Computed values

compound; space group; case; experiment; theory; remark; result
tetragonal Cd2LiP2; I4/mmm, No. 139; -; -; r2SCAN+rVV10; -; lowest optical phonon at the zone centre (negative if imaginary) -139.3 cm⁻¹
alpha-GeS; -; -; smallest direct gap 1.7 eV (single crystal, 20 K, photoreflectance); r²SCAN; -; calculated least direct gap 1.36 eV
CY2 electride; R-3m, No. 166; (11-20) facet, 9.0 Å thick film; CY2 (R-3m): work function 2.9 eV (polycrystal, photoelectron spectroscopy); r²SCAN; -; work function 2.78 eV
TlGaBi2; P4/mmm; at 6 GPa; -; PBE; doubtful; density of states within about 0.2 eV of the Fermi level 0.402 states/eV per atom